DFT results

- C15H15NO8 [P-1], Cl on O's site, site 2i at 0.24 0.18 0.46: r²SCAN+rVV10 with HSE06 band edges (0/+) defect level above the top of the valence band 0.59 eV, (0/+) defect level below the bottom of the conduction band 2.68 eV, (-/0) defect level above the top of the valence band 2.41 eV, (-/0) defect level below the bottom of the conduction band 0.86 eV
- Rh₀.₇₆₇Co₀.₂₃₃Al [Pm3̄m], substitutionally disordered alloy: DFT-r2SCAN average magnitude of the local Co spin moment (atomic spheres) 0.98 μ_B
- HoTl [Pm-3m]: DFT-r2SCAN mean atomic volume 26.4 Å3/atom [expt.: volume 26.05 Å³/atom (diffraction)]
- tetragonal intermetallic InSn₂Bi [I4/mmm]: r²SCAN+rVV10 electronic density of states N(EF) with SO coupling 0.52 per eV per atom
- orthorhombic radium lead selenide Ra₃PbSe₄ [Cmmm]: r²SCAN+rVV10 valence-band separation Ev1 − Ev2 0.00 eV
- P63/mmc Cr2AlC(0001) on Pnma Ca2Si(011): r²SCAN+rVV10 shortest interfacial contact distance 2.41 Å, interfacial dipole 2.24 eV
- orthorhombic intermetallic Y₂Co₃Ga₉ [Cmcm]: DFT-r2SCAN bulk modulus K 121 GPa
- cubic cesium hexachlorogermanate [Fm3̄m]: DFT-HSE06 calculated bandgap energy 3.46 eV
- monoclinic intermetallic Ca₂CuGa [P2₁/m]: DFT-r2SCAN elastic shear modulus 16.9 GPa, E-modulus 44.4 GPa, Poisson's ratio 0.31, mass density 3.52 g/cc, bulk modulus 39.0 GPa, universal elastic anisotropy (AU) 0.75
- PrRu4P12 [Im-3]: DFT-PBE (remark: 4f moments left out) total magnetic moment per atom 0.00 μB per atom
- BaSc2O4 [C2/c]: DFT-r2SCAN mean Ba Bader volume 22.9 Å^3, mean Sc Bader volume 8.6 Å^3, mean O Bader volume 14.4 Å^3
- BaLaGaO4 [P212121]: DFT-HSE06 calculated bandgap energy 5.64 eV
- Bi12GeO20 [I23]: DFT-r2SCAN formation energy -1.36 eV atom⁻¹
- Bi2FeAlO6 [R3]: r²SCAN+U 6s orbital population per Bi atom (occupied states) 1.8, band center ε_6s − E_VBM of occupied Bi states -8.27 eV, 6p orbital population per Bi atom (occupied states) 1.3, band center ε_6p − E_VBM of occupied Bi states -3.60 eV, 3d orbital population per Fe atom (occupied states) 5.7, band center ε_3d − E_VBM of occupied Fe states -5.73 eV
- Ag4InGa [C2/m]: DFT-r2SCAN (remark: elastically unstable) mass density 9.15 g/cc
- Sr3Ag4Al4 [I-43m]: DFT-r2SCAN Sr-4d N(EF) per eV per Sr atom 1.49, Ag-4d N(EF) per eV per Ag atom 0.085, Al-3p N(EF) per eV per Al atom 0.81
- Pb3GeSi10 [R3m]: DFT-r2SCAN electronic DOS in a window of about ±0.4 eV centered on the Fermi energy 0.116 states/eV per atom
- rhombohedral ordered Au₂Se₀.₅S₀.₅ [R3̄m]: DFT-PBEsol formation energy 0.21 eV atom⁻¹
- tetragonal Br₄ClInK₄ [I4/m]: SCAN+rVV10 conduction-band effective mass 0.74 m_e
- triclinic barium cobalt niobium oxide BaCoNb₂O₈ [P1̄]: r²SCAN+U m*_DOS (electrons) 14 m_e, Nc at 300 K 1.3e+21 cm^-3, separation between the lowest conduction band and the next one of the same spin 0.14 eV, effective mass of a hole (m*h) 12 m_e, m*_DOS,h 15 m_e, effective density of states at the valence band edge at 300 K 1.5e+21 cm^-3
- monoclinic calcium niobium molybdenum oxide Ca₂NbMoO₆ [P2₁/c], temperature: 300 K: r²SCAN+U cutoff frequency for 50% of the phonon heat transport in 100 nm grains 90 cm-1, cutoff frequency for 90% of the phonon heat transport in 100 nm grains 269 cm-1
- trigonal IIrO₆Sr [P312]: PBEsol+U lowest optical phonon frequency at Γ (imaginary shown as negative) 123.6 cm-1
- rhombohedral zinc metasilicate [R3c]: DFT-HSE06 energy at which optical absorption first reaches 10 per micrometre 7.273 eV, reflectance R at λ = 589 nm 8.599 %, optical constant n at 589 nm 1.830, imaginary refractive index (589 nm) 0.000, optical constant n at 193 nm 2.087, imaginary refractive index (193 nm) 0.016 [expt.: ZnSiO3 (amorphous): refractive index 1.65 (at 589 nm)]
- orthorhombic barium copper fluoride BaCuF₅ [Immm]: DFT-r2SCAN one-dimensional rms displacement of Ba atoms at 0 K 0.041 Å, one-dimensional rms displacement of Cu atoms at 0 K 0.043 Å, one-dimensional rms displacement of F atoms at 0 K 0.069 Å